{"compound": "Cl2IW", "space_group": "Amm2", "method": "HSE06+D3", "calculated band gap Eg [eV]": 2.18}
{"compound": "CuS3Ta", "space_group": "Pnma", "method": "r2SCAN+rVV10", "V/N [A^3/atom]": 19.4, "experiment": "volume 19.80 Å³/atom (diffraction)"}
{"compound": "Sc4MgZrSi4", "space_group": "P4/m", "method": "r2SCAN meta-GGA", "maximum atomic magnetic moment μ_max [μB]": 0.25, "Js [T]": 0.07, "absolute DOS spin polarization at EF [%]": 0.0, "E(lowest non-FM order) − E(FM) [meV per magnetic atom]": 15}
{"compound": "Cu2ZnZr", "space_group": "Fm-3m", "method": "GGA-PBEsol", "remark": "without LO-TO splitting", "highest Γ-point phonon frequency [1/cm]": 224}
{"compound": "Br2CdSb2", "space_group": "P-3m1", "method": "HSE06 hybrid DFT", "calculated band gap Eg [eV]": 1.31}
{"compound": "MgMn2Sb2", "space_group": "P42/nmc", "method": "r2SCAN+rVV10", "calculated minimum direct band gap [eV]": 1.17}
{"compound": "zinc-blende InP", "space_group": "F-43m", "method": "GGA-PBEsol", "lattice thermal conductivity (κxx + κyy + κzz)/3 at 300 K [W m-1 K-1]": 64.64, "mean phonon thermal conductivity κph at 300 K, excluding phonon-isotope scattering [W m-1 K-1]": 65.35, "experiment": "thermal conductivity 66.9 W/(m K) (298 K)"}
{"compound": "ClKO4", "space_group": "F-43m", "method": "GGA-PBE", "density [g/cm^3]": 1.09, "formation energy ΔEcp relative to the most competing phases [meV per atom]": 87, "cohesion energy [eV atom⁻¹]": 3.05, "experiment": "ClKO4 (rhombic, Pnma): density 2.52 g/cm³ (283 K)"}
{"compound": "N5SiTh2Y", "space_group": "Ccce", "method": "G0W0 with the Wannier-Mott model (from r2SCAN)", "G0W0-BSE energy of the first direct exciton [eV]": 2.51}
{"compound": "Mo2PtTa", "space_group": "P42/mmc", "method": "GGA-PBEsol", "remark": "without LO-TO splitting", "highest Γ-point phonon frequency [1/cm]": 270}
{"compound": "CsCl-type RuZr", "method": "DFT-LDA", "incompressibility [GPa]": 209}
{"compound": "BiO2Sc2", "space_group": "I4/mmm", "method": "r2SCAN+rVV10", "density [g/cm^3]": 6.50, "formation energy ΔEcp relative to the most competing phases [meV per atom]": 13, "cohesion energy [eV atom⁻¹]": 6.16, "N(EF) [per eV per atom]": 0.11}
{"compound": "AgRb2Se4V", "space_group": "Fddd", "method": "GGA-PBE", "density [g/cm^3]": 4.10, "cohesion energy [eV atom⁻¹]": 3.35}
{"compound": "beta-BrNZr", "method": "r2SCAN+rVV10", "wavenumber of the softest optical phonon [1/cm]": 86, "maximum phonon frequency ω_max at Γ (with NAC) [1/cm]": 664}
{"compound": "rock-salt MgS", "space_group": "Fm-3m", "system": "at 15 GPa", "method": "revTPSS", "V/N [A^3/atom]": 15.3, "experiment": "MgS (Fm-3m) at ambient pressure: volume 17.61 Å³/atom (diffraction)"}
{"compound": "AsSiTe2Zr2", "space_group": "Pccm", "method": "r2SCAN+rVV10", "density [g/cm^3]": 6.42, "formation energy ΔEcp relative to the most competing phases [meV per atom]": 19, "cohesion energy [eV atom⁻¹]": 5.12, "N(EF) [per eV per atom]": 0.22}